Simulation summary

GGA-PBEsol run on CaMg8Rh4 (space group C2/m), neutral Mg-on-Rh antisite, 26-atom cell finished: density of states within about 0.4 eV of the Fermi level = 0.452 states/eV per atom
r2SCAN+rVV10 run on C18H18O5 (space group C2) finished: energy above hull = 228 meV/atom, cohesive energy = 4.98 eV/atom, density = 1.45 g/cm³
r²SCAN run on TiSi15C16(01-12) surface (space group P3m1) (remark: may be polar) finished: surface energy = 3.20 J/m²
r²SCAN run on Li3Pt2Ge2 (space group R-3m) finished: interband ε2 (3 eV) = 6.7, interband ε2 (5 eV) = 6.6
r²SCAN run on Mg6Pt2Au (space group Immm) finished: volume = 20.7 Å³ per atom
HSEsol run on Y3CuGa2Al3(10-10) surface (space group P-62m), 12.0 Å film finished: computed band gap = 0.00 eV
r2SCAN with HSE06 band edges run on crystalline Ti3Os on amorphous HfO2 with 4.5 O/nm² between them (remark: a learned potential made the glass; doubtful) finished: hole barrier = 4.194 eV
r²SCAN run on Ge4CO6 (space group F-43m) finished: volume = 15.1 Å³ per atom
r2SCAN with HSE06's shift run on amorphous Ge31Sb11Te58 (remark: a learned potential made the glass; this method failed a lab check: Tauc gap, between like materials) finished: computed Tauc gap = 0.477 eV
r2SCAN and r2SCAN+rVV10 run on γ-PdCl2 (space group P21/c) finished: highest polar longitudinal frequency = 346 cm-1
r²SCAN run on Ac4Mg3Cd (space group P4/mmm) finished: electrons per atom (filled shells, Ac 6d) = 2.8, band centre from the Fermi level (filled shells, Ac 6d) = -1.38 eV, electrons per atom (filled shells, Ac 5f) = 0.3, band centre from the Fermi level (filled shells, Ac 5f) = -1.16 eV, electrons per atom (filled shells, Cd 4d) = 9.9, band centre from the Fermi level (filled shells, Cd 4d) = -9.01 eV
HSE06 run on Li2Y2USe6 (space group C2/m) finished: computed band gap = 2.37 eV
r2SCAN+U run on Ca2PuO5 (space group C2/c) finished: net magnetic moment = 0.00 μB per atom
r2SCAN+rVV10 run on BiAlSeCl4 (space group I-4) finished: bulk over shear modulus = 2.29, longitudinal sound speed = 2.75 km/s, transverse sound speed = 1.44 km/s, mean sound speed = 1.61 km/s, Debye temperature = 158 K, minimum lattice thermal conductivity = 0.34 W/(m K)
WC run on Ti3C2N (space group I4/mmm), on the lattice of Zr3C2N finished: density of states within about 0.2 eV of the Fermi level = 0.375 states/eV per atom
r2SCAN shifted to the HSE06 gap run on SrIn2N2 (space group P63/mmc) finished: refractive index at long wavelengths = 2.80, electronic permittivity = 7.85, refractive index at 589 nm = 3.01, birefringence at long wavelengths = 0.269, birefringence at 589 nm = 0.036, onset of direct absorption at 1 per μm = 1.15 eV
r²SCAN run on Co4IrAl5 (space group P4/mmm) finished: nearest neighbours (Co–Al) = 2.46 Å, nearest neighbours (Ir–Al) = 2.57 Å
r²SCAN run on BaHf(PO4)2 (space group C2/m) finished: bulk modulus = 63 GPa
r2SCAN+rVV10 run on LiSn2As3 (space group Cc) finished: nearest neighbours (Li–As) = 2.46 Å, nearest neighbours (Sn–As) = 2.56 Å
r2SCAN+U run on MgCr3O(PO4)3 (space group P21/m) finished: mean Bader charge (Mg) = 1.81 e, mean Bader charge (Cr) = 1.96 e, mean Bader charge (P) = 3.89 e, mean Bader charge (O) = -1.49 e
GGA-PBEsol run on Cu2PtNiAl4 (space group Pmmm) finished: density of states within about 0.4 eV of the Fermi level = 0.250 states/eV per atom, energy relative to the P4/mmm order = 10.03 meV/atom
r2SCAN+D3 run on K2NiF4-type Sr2RuO4 finished: longitudinal speed of sound = 6.58 km/s, transverse speed of sound = 3.67 km/s, Debye temperature = 505 K [measured: Debye temperature = 465 K (300 K, from elastic constants by resonant ultrasound spectroscopy)]
r²SCAN run on HfNi4Ir (space group F-43m) finished: interband ε2 (3 eV) = 11, interband ε2 (5 eV) = 7.7
r²SCAN run on LaNiRhSbP (space group P4/nmm) finished: quadrupole coupling size (Ni) = 5.27 MHz, highest NQR line (Ni) = 2.63 MHz, field gradient Vzz (Rh) = -5.40 ×10²¹ V/m², field gradient's asymmetry (Rh) = 0.00, field gradient Vzz (Sb) = -22.5 ×10²¹ V/m², field gradient's asymmetry (Sb) = 0.00
r2SCAN+rVV10 run on Zr3Te(100)/LiF(100) stack finished: shortest distance across = 2.35 Å, interface dipole = 1.64 eV
r²SCAN run on delta-Ni2Si finished: highest phonon energy = 52 meV
r2SCAN+rVV10 with HSE06 band edges run on Ag2HgSnTe3S (space group Cm), point defect Fe_Sn (remark: further charges may be stable) finished: transition level above valence band (0/-1) = 0.00 eV, transition level below conduction band (0/-1) = 0.55 eV
r²SCAN run on ScNiZn (space group Pnma), (100) surface, no spin finished: surface energy = 1.68 J/m²
PBE0 run on ZnAl3AsSe4 (space group P1) finished: computed smallest direct gap = 3.977 eV
r2SCAN+rVV10 run on P63/mmc NiSb(0001) on Ccce AuSn4(010), fit 3 finished: shortest distance across = 2.49 Å, contact potential = 0.162 eV
r2SCAN + SOC run on HgCd3Te4 (space group P-43m), holes in the valence band (remark: The undoped crystal's own electrons and holes change the coefficient by 10 μV/K or more up to 10¹⁸ per cm³ at 600 K and up to 10¹⁹ at 900 K, and the second set's often at heavier doping and lower temperature too. Those values, of which some even have their sign reversed, hang on the gap, and on giving electrons and holes the same relaxation time. r2SCAN usually makes a gap too narrow. HSE06 gives these bands a gap of 0.82 eV) finished: highest power factor over relaxation time (with a coefficient of at least 100 microvolt per K, 900 K) = 31 ×10¹⁰ W/(m K² s)
r²SCAN run on NaSrBeF5 (space group C2/c) finished: formation energy = -3.61 eV per atom